Li
Ionization potential: 5.39 eV

No
Ionization potential: 6.63 eV

Pb
Ionization potential: 7.42 eV

Ra
Ionization potential: 5.28 eV

Bk
Ionization potential: 6.20 eV

Mo
Ionization potential: 7.09 eV